Q: What does DFT-r2SCAN give for VWNiIr in Pmmm?
A: The absorptive part of the interband relative permittivity at 3 eV is 24 and the absorptive part of the interband relative permittivity at 5 eV is 12.

Q: What does r2SCAN with HSE06 band edges give for interstitial O in HfW2O8 in P213?
A: The transition level ε(2+/+) measured from the VBM is 1.67 eV, the transition level ε(2+/+) measured down from the CBM is 3.77 eV, the transition level ε(+/0) measured from the VBM is 2.01 eV, the transition level ε(+/0) measured down from the CBM is 3.43 eV, the transition level ε(0/2−) measured from the VBM is 2.76 eV and the transition level ε(0/2−) measured down from the CBM is 2.68 eV.

Task: estimate the DFT-r2SCAN result for HfZr2Pt2 in P4/mbm.
Answer: hafnium electric field gradient (EFG) asymmetry parameter 0.00, principal EFG component V_zz at the Zr site 5.21 ×10²¹ V/m² and zirconium electric field gradient (EFG) asymmetry parameter 0.83

Q: What does DFT-r2SCAN give for Cu3Zn(P2O7)2 in P21/c?
A: The C46 is -9.6 GPa.

In the lab, unstrained CdMnTe2 (alloy, F-43m) shows a band gap of 2.2 eV (293 K, optical absorption edge).
Task: estimate the DFT-r2SCAN result for CdMnTe2 in Cm (+1% biaxial strain in the (001) plane).
Answer: calculated energy gap 1.58 eV

Q: What does DFT-r2SCAN give for La3GdCu2O8 in P4mm?
A: The energy above the convex hull is 6 meV/atom, the cohesive energy is 6.18 eV per atom and the mass density is 7.05 g/cm^3.

Task: estimate the DFT-r2SCAN result for VPt6Ag in P4/mmm.
Answer: vanadium electric field gradient (EFG) asymmetry parameter 0.00, principal EFG component V_zz at the Ag site 3.06 ×10²¹ V/m² and silver electric field gradient (EFG) asymmetry parameter 0.00

Q: What does r2SCAN+D3(BJ) give for AuPS2 in Cm (+1.6% uniaxial strain along [001])?
A: The lowest Γ-point phonon frequency excluding acoustic modes (imaginary reported as negative) is 92.80 cm^-1.

Q: What does r2SCAN with spin–orbit coupling give for YCoSi in I4/mmm?
A: The orbital moment μ_L of Co for spins parallel to the c axis is 0.030 μ_B.

Task: estimate the r2SCAN+rVV10 result for NbMoSe4 in P-6m2.
Answer: maximum sphere-projected spin moment 0.48 μ_B

Task: estimate the DFT-r2SCAN result for Ti6CrIr5 in Cmmm.
Answer: unscreened free-electron (Drude) plasma energy 4.31 eV, minimum unscreened ħω_p over polarizations 3.32 eV, lowest plasmon energy 13.30 eV, solar-weighted absorptance of an optically thick sample 42 %, T_vis of a 10 nm film 14 % and hyperbolic spectral bandwidth Δ(ħω) 0.00 eV

Task: estimate the DFT-r2SCAN result for M-DyTaO4.
Answer: C44 69.1 GPa, C55 97.8 GPa, C66 69.2 GPa, C15 12.3 GPa, C25 -6.1 GPa and C35 -24.5 GPa

Task: estimate the DFT-r2SCAN result for CsHSO4 in P21/c.
Answer: specific isochoric heat capacity c_v at T = 298 K 0.464 J g⁻¹ K⁻¹

Task: estimate the DFT-PBEsol result for HfZrTi2Sb2 in I4mm.
Answer: compression modulus 129 GPa

Q: What does DFT-r2SCAN give for Rb2CaPuO6 in Fm-3m?
A: The energy above the convex hull is 44 meV/atom, the cohesive energy is 4.73 eV per atom, the mass density is 5.68 g/cm^3 and the DFT+SOC formation energy is -2.420 eV per atom.

Task: estimate the PET-OMAD-S (machine-learned potential) result for BaLaCu2Ge2 in P4mm.
Answer: lowest Γ-point phonon frequency excluding acoustic modes (imaginary reported as negative) 60.52 cm^-1

Task: estimate the DFT-HSE06 result for Ba2OsBiO6 in R-3 (remark: not the ground state).
Answer: lowest Γ-point phonon frequency excluding acoustic modes (imaginary reported as negative) 33.56 cm^-1

Task: estimate the DFT-r2SCAN result for SrPd2As in Pnma.
Answer: Drude plasma energy ħΩ_p 2.38 eV, root mean square (RMS) electron velocity on the Fermi surface 3.08 ×10⁵ m/s, product of resistivity and mean free path 29.5 ×10⁻¹⁶ Ω m², min. plasma freq. 1.40 eV, ħω_p (max) 3.03 eV and product of bulk resistivity and mean free path (ρ_0λ) along the optimal axis 20.4 ×10⁻¹⁶ Ω m²

Task: estimate the r2SCAN with hybrid band edges result for an a-Al0.9Ti0.1O1.55/1L-WS2 gate stack (remark: a learned potential made the glass; this method failed its lab check).
Answer: CBO (Al0.9Ti0.1O1.55 − WS2) 1.70 eV and VBO (WS2 − Al0.9Ti0.1O1.55) 3.183 eV

Task: estimate the optB88-vdW result for 2H-NbS2.
Answer: density of states within about 0.4 eV of the Fermi energy 0.718 states/eV per atom

Q: What does HSE06 with spin–orbit coupling give for hole transport in Cu2Ga2Te3S in C2?
A: The maximum PF/τ at room temperature is 5.8 ×10¹⁰ W/(m K² s), the maximum PF/τ at 600 K is 22 ×10¹⁰ W/(m K² s) and the maximum PF/τ at 900 K is 44 ×10¹⁰ W/(m K² s).

Q: What does DFT-r2SCAN give for Sr3Mg2Ag4 in C2/m?
A: The T_vis of a 10 nm film is 42 %, the hyperbolic spectral bandwidth Δ(ħω) is 0.00 eV and the average imaginary part of the interband relative permittivity (800–2500 nm) is 32.

Q: What does DFT-r2SCAN give for CdS2O7 in P21/c?
A: The maximum phonon frequency is 1341 cm^-1, the frequency of the highest longitudinal optical (LO) mode at the Γ point is 1341 cm^-1, the average phonon wavenumber is 505 cm^-1, the Debye temperature from the first moment of the phonon density of states is 970 K, the widest phononic band gap is 217 cm^-1 and the zero-point energy correction is 94.0 meV/atom.

Q: What does rev-vdW-DF2 give for a Hf_Ta center in TaIrSi in Pnma (25% Hf)?
A: The density of states within about 0.4 eV of the Fermi energy is 0.397 states/eV per atom.